First-principles data

Formula & Space group & experiment & Theory & Strongest Raman line [cm-1] & Strongest Raman line percent of area & Strongest Raman line efficiency [×10⁻⁹ per cm per sr] & Total Raman efficiency [×10⁻⁹ per cm per sr] & Mean electronic permittivity \\
\hline
spinel zinc gallate & - & electronic permittivity 3.78 (single crystal, infrared ellipsometry) & r2SCAN & 709 & 69 & 22 & 31 & 3.85 \\
hexagonal W2MoSe6 & P-6m2 & - & r2SCAN+rVV10 and r2SCAN & 253 & 55 & 1800 & 3200 & 11.50 \\
double perovskite La2ZnPtO6 & - & - & r2SCAN & 638 & 38 & 1800 & 4900 & 5.76 \\
Na4Al3Si3O12Cl & P-43n & - & r2SCAN & 469 & 52 & 15 & 30 & 2.21 \\
3R-molybdenum diselenide & - & MoSe2 (2H, P63/mmc): electronic permittivity 17.1 (in the basal plane, infrared reflectivity) & r2SCAN+rVV10 and r2SCAN & 248 & 79 & 4100 & 5100 & 13.00 \\
hexagonal antiperovskite Ba3BiN & - & - & r2SCAN+rVV10 and r2SCAN & 73 & 63 & 2200 & 3400 & 9.73 \\
α-zinc chloride & - & - & r2SCAN+rVV10 and r2SCAN & 234 & 52 & 150 & 290 & 3.00 \\
γ-CaP2O6 & Cc & - & r2SCAN & 706 & 25 & 39 & 160 & 2.50 \\
LiBaAs & P-6m2 & - & r2SCAN+rVV10 and r2SCAN & 360 & 75 & 880 & 1200 & 8.09 \\
trigonal K3Nb3O6(BO3)2 & P31m & - & r2SCAN & 585 & 22 & 660 & 3000 & 4.08 \\
orthorhombic SnGe3O8 & Immm & - & r2SCAN & 682 & 55 & 50 & 91 & 4.09 \\
orthorhombic InAlS3 & Cmc21 & - & r2SCAN+rVV10 and r2SCAN & 108 & 30 & 850 & 2800 & 5.45 \\